r²SCAN run on Ba6Bi7O21 [R-3] finished: B0 = 121 GPa
r2SCAN+rVV10 run on Ba3In2As4 [C2/c, no. 15] finished: energy above the convex hull = 0.0 meV/atom, cohesive energy per atom = 3.77 eV per atom, density ρ = 5.42 g/cc
r2SCAN+rVV10 run on Ba4SnS5 [I4, no. 79] finished: occupied S 3p band center relative to the valence band maximum = -1.58 eV
r2SCAN+rVV10 run on C6H16Br6N4O4Re [P-1, no. 2] finished: energy above the convex hull = 142 meV/atom, cohesive energy per atom = 4.06 eV per atom, density ρ = 3.11 g/cc, SOC-corrected formation energy = -0.516 eV per atom
r2SCAN + spin-orbit coupling run on Cu6GeMoS8 [F-43m, no. 216] finished: valence-band spin splitting Δv = 4 meV, linear spin-splitting coefficient for holes = 0.12 eV Å, spin splitting of the conduction band = 0.00 meV
r²SCAN run on LaAu2Ga2 [I4/mmm, no. 139] finished: nearest-neighbour bond length d(Au–Ga) = 2.58 Å, nearest-neighbour bond length d(La–Au) = 3.41 Å
r²SCAN run on Ca5Ir3O12 [P-62m, no. 189], absolute temperature 600 K finished: frequency below which phonons contribute 50% of κL = 89 cm^-1, frequency below which phonons contribute 90% of κL = 226 cm^-1
r²SCAN run on Zr13Co2 [P-1] finished: Zr 4d PDOS per atom integrated over occupied states = 3.1, band center ε_4d − EF of occupied Zr states = -1.49 eV, Co 3d PDOS per atom integrated over occupied states = 7.9, band center ε_3d − EF of occupied Co states = -2.04 eV
r2SCAN+rVV10 shifted to the HSE06 gap run on CsCeSnSe3 [P21/m, no. 11] finished: calculated absorption edge offset above Eg = 0.09 eV, direct absorption onset at α = 10 μm⁻¹ = 3.08 eV, α_direct at λ = 589 nm = 1.3 per μm, photovoltaic efficiency limit of a 0.5 μm film from direct optical transitions = 20.6 %
GFN1-xTB (tight binding) run on CoSi [Immm, no. 71] (remark: without LO-TO splitting) finished: top zone-centre optical mode = 478 cm^-1; vs measured: CoSi (B20 cubic, P213): highest zone-centre phonon 423.4 cm⁻¹ (single crystal, 40 K, inelastic neutron scattering)
r²SCAN run on YZrIn2 [Fm-3m, no. 225] finished: DOS near EF (about ±0.2 eV) = 1.136 states/eV per atom, avg. Fermi velocity vF = 3.068 10⁵ m/s, Drude plasma energy ħω_p averaged over directions = 4.324 eV, ⟨ρλ⟩ (orientational average) = 11.87 10⁻¹⁶ Ω m²
r²SCAN run on Be2Ge2AsP3 [C2, no. 5] finished: C11 = 177 GPa, C12 = 52.7 GPa, C13 = 33.9 GPa, C22 = 155 GPa, C23 = 53.6 GPa, C33 = 173 GPa
r²SCAN run on Hf5MnZn4 [P4/mmm, no. 123] finished: Im ε_inter at ħω = 0.5 eV = 39, Im ε_inter at ħω = 0.75 eV = 28, Im ε_inter at ħω = 1 eV = 28, Im ε_inter at ħω = 1.25 eV = 21, Im ε_inter at ħω = 1.5 eV = 22, Im ε_inter at ħω = 2 eV = 26
r²SCAN run on Ta3NbC4 [Cmmm], (110) surface, ending in half a plane of TaNb over 2 C finished: outward relaxation of surface Ta atoms relative to the slab center = -0.30 Å, outward relaxation of surface Nb atoms relative to the slab center = -0.29 Å
r²SCAN run on Hf3CdHg2Ga6 [C2/m, no. 12], at 9 gigapascals finished: atomic volume = 16.8 Å³/atom
r2SCAN+rVV10 run on amorphous zirconium strontium oxynitride (Zr0.53Sr0.47O1.17N0.24) (remark: a learned potential made the glass; this method failed its lab check; its conductivities tend to be low) finished: vibrational thermal conductivity at 100 K in the Allen–Feldman model = 0.423 W m⁻¹ K⁻¹, vibrational thermal conductivity at 150 K in the Allen–Feldman model = 0.551 W m⁻¹ K⁻¹, vibrational thermal conductivity at 200 K in the Allen–Feldman model = 0.637 W m⁻¹ K⁻¹, vibrational thermal conductivity at 250 K in the Allen–Feldman model = 0.695 W m⁻¹ K⁻¹, vibrational thermal conductivity at 400 K in the Allen–Feldman model = 0.782 W m⁻¹ K⁻¹, vibrational thermal conductivity at 500 K in the Allen–Feldman model = 0.807 W m⁻¹ K⁻¹